Calculated properties

With r2SCAN, we obtain for Ba2Ni4CuSi4 (space group C2/m) a lightness in the CIE L*a*b* color space of 74, a CIE a* of 3, a b* of 8 and a CIELAB chroma C* of 8. Calculations on orthorhombic ZnRhNb14 (space group Cmmm, no. 65) with r2SCAN yield a volume of 17.5 Å3/atom. Calculations on CuCdBr4 (space group P21/c) with r2SCAN+rVV10 yield a formation energy relative to the convex hull of 29 meV per atom, an atomisation energy per atom of 2.60 eV per atom and a ρ of 5.18 g/cm^3. With HSE06, we obtain for C16H20CoO10 (space group P-1) a calculated E_gap of 3.58 eV. Calculations on O-site C in tetragonal Bi3O2S3 (space group I4/mmm, no. 139) (optimal growth conditions for forming the defect) with r2SCAN+rVV10 with HSE06 band edges (remark: further charges may be stable) yield a ΔEf(q = +2) with the Fermi energy at the VBM of 3.78 eV and a ΔEf(q = -2) with the Fermi energy at the VBM of 6.60 eV. Calculations on holes in SrAg2SiSe4 (space group I222) with HSE06 + spin-orbit coupling yield a max. power factor/τ (T = 300 K) of 2.6 ×10¹⁰ W/(m K² s), a max. power factor/τ (T = 600 K) of 7.1 ×10¹⁰ W/(m K² s) and a max. power factor/τ (T = 900 K) of 13 ×10¹⁰ W/(m K² s). Calculations on orthorhombic InCuSr2 (space group Amm2, no. 38) with r2SCAN yield an average Sr Bader charge of 1.27 e, an average Cu Bader charge of -1.18 e and an average In Bader charge of -1.35 e. Calculations on monoclinic MnLiCs2Cl6 (space group C2/m, no. 12) with r2SCAN+U+rVV10 yield a μ0M of 0.18 T. With HSE06, we obtain for rhombohedral Zn3Cd4S5Te2 (space group R3m, no. 160) (+1% biaxial (0001) strain at constant perpendicular cell length) a calculated E_gap of 0.51 eV. Calculations on P63/mmc Lu(10-11) on Cmc21 Ag2GeS3(100) with r2SCAN+rVV10 (remark: this method failed a lab check: work of separation) yield a work per unit area to separate the interface into two free surfaces of 3.44 J/m². With r2SCAN, we obtain for Zr2Zn3Sn (space group Fmmm) a Fermi-level density of states of 0.35 per eV per atom. Calculations on La2Au6In (space group P-3m1) with r2SCAN yield an absorptive part of the interband relative permittivity at 3 eV of 5.8 and an absorptive part of the interband relative permittivity at 5 eV of 7.8. With r2SCAN, we obtain for tetragonal CoZrSiH (space group P4/nmm, no. 129) a volume of 11.5 Å3/atom. With r2SCAN, we obtain for Pb3(B3O7)(NO3) (space group Pnma) a volume of 13.6 Å3/atom. Experiment gives it a volume of 13.46 Å³/atom (293 K, diffraction). Calculations on SrCa2VCl8 (space group P2/m) with r2SCAN+U+rVV10 yield an average electron effective mass of 14.00 m_e. Calculations on orthorhombic GaIn4N5 (space group Cmc21, no. 36) with r2SCAN+rVV10 yield a calculated min. direct gap of 0.39 eV. Experimentally, Ga0.2In0.8N (alloy, P63mc) has a band gap of 0.98 eV (film, 10 K, photoluminescence). With PET-OMAD-S (machine-learned potential), we obtain for trigonal YLa3S6 (space group P3m1, no. 156) a volume of 25.2 Å3/atom. Calculations on 2H-WSe2 (space group P63/mmc, no. 194) (at T = 300 K) with r2SCAN+rVV10 yield a lattice contribution to the thermal conductivity parallel to a of 58 W/m-K, a lattice thermal conductivity along the b axis of 58 W/m-K and a lattice thermal conductivity along [001] of 2.6 W/m-K. In experiments on it, the thermal conductivity is 40 W/(m K) (in the basal plane, 295 K, time-domain thermoreflectance) and the thermal conductivity is 2.45 W/(m K) (along c, 295 K, time-domain thermoreflectance). With r2SCAN+rVV10 shifted to the HSE06 gap, we obtain for orthorhombic AuF2 (space group Immm, no. 71) a zero-frequency electronic refractive index of 2.06, an optical dielectric constant of 4.25, a refractive index at 589 nm of 2.36, a zero-frequency electronic birefringence Δn(0) of 0.962, an optical anisotropy Δn (589 nm) of 1.565 and a threshold energy for direct absorption of 1 per micrometer of 2.82 eV. With r2SCAN+rVV10, we obtain for triclinic C7H9N2NaO6 (space group P-1, no. 2) a second-order elastic constant C44 of 17.4 GPa, a second-order elastic constant C55 of 5.8 GPa, a second-order elastic constant C66 of 7.1 GPa, a second-order elastic constant C14 of 3.7 GPa, a second-order elastic constant C15 of 1.5 GPa and a second-order elastic constant C16 of 0.0 GPa. Calculations on O-site N in LiNbO3-type TiNiO3 (substituted fraction x = 1/24) with PBEsol (remark: not the ground state) yield a substitution energy of 3.45 eV. Calculations on trigonal CuAgBrI (space group P3m1, no. 156) with GW (G₀W₀@HSE06) yield a calculated E_gap of 2.27 eV. Calculations on rhombohedral BiAsSe3 (space group R3m, no. 160) with BLYP+D3(BJ) (remark: doubtful: the gap is so narrow that the bands may be inverted) yield a reciprocal of the direction-averaged inverse hole effective mass of 0.252 m_e. With r2SCAN+rVV10 shifted to the HSE06 gap, we obtain for C4H14F6N2O6P2U2 (space group P21/c) a zero-frequency electronic refractive index of 1.62, an optical dielectric constant of 2.61, a refractive index at 589 nm of 1.63, a zero-frequency electronic birefringence Δn(0) of 0.038, an optical anisotropy Δn (589 nm) of 0.040 and an Abbe no. of 60. Calculations on Na3P3O6N3H3·H2O (space group C2) with r2SCAN yield a second-order elastic constant C44 of 22.1 GPa, a second-order elastic constant C55 of 18.9 GPa, a second-order elastic constant C66 of 18.7 GPa, a second-order elastic constant C15 of -3.0 GPa, a second-order elastic constant C25 of 3.5 GPa and a second-order elastic constant C35 of 4.8 GPa. With r2SCAN+rVV10, we obtain for monoclinic NbKOI4 (space group C2, no. 5) a calculated min. direct gap (incl. SOC) of 0.88 eV. Calculations on WC-type ZrSe (space group P-6m2, no. 187) with r2SCAN yield a volume of 20.1 Å3/atom. Calculations on monoclinic C8H10P2 (space group P21/c, no. 14) with HISS (remark: doubtful) yield an average electron effective mass of 1.66 m_e. With r2SCAN, we obtain for Ga2Al2BP5 (space group R3m) (+1% biaxial strain in the (10-10) plane) (remark: doubtful) a one-third of the trace of the high-frequency dielectric tensor of 8.745 and a zero-frequency electronic refractive index (directional average) of 2.957. With r2SCAN, we obtain for orthorhombic NiScB4 (space group Pbam, no. 55) (remark: metallic, and in good metals electrons carry most of the heat) a bulk modulus divided by modulus of rigidity of 1.42, a longitudinal sound velocity of 9.58 km s⁻¹, a vt of 5.77 km s⁻¹, an average elastic wave velocity vm of 6.38 km s⁻¹, a Debye characteristic temperature of 923 K and a minimum lattice thermal conductivity κ_min of 2.8 W/m-K. With Boltzmann equation in r2SCAN+rVV10, we obtain for chalcopyrite ZnSiAs2 (space group I-42d) a fraction of the phonon thermal conductivity carried by interband tunneling at room temperature (r2SCAN BTE) of 0.71 %, a lattice thermal conductivity anisotropy ratio κ_max/κ_min at room temperature (BTE, r2SCAN) of 1.12, a lattice thermal conductivity along the least conductive direction at room temperature (BTE, r2SCAN) of 21.27 W/m-K, a mean relative phonon linewidth at room temperature (BTE, r2SCAN) of 0.45 % and a mean phonon thermal conductivity κph at room temperature calculated using r2SCAN with van der Waals corrections of 23.0 W/m-K. Experimentally, it has a thermal conductivity of 14 W/(m K) (298 K). Calculations on rhombohedral IrCaSr3O6 (space group R-3c, no. 167) with r2SCAN yield an average linear coefficient of thermal expansion (CTE) at 1000 K of 13.2 10⁻⁶/K and an average linear coefficient of thermal expansion (CTE) at 1300 K of 13.2 10⁻⁶/K.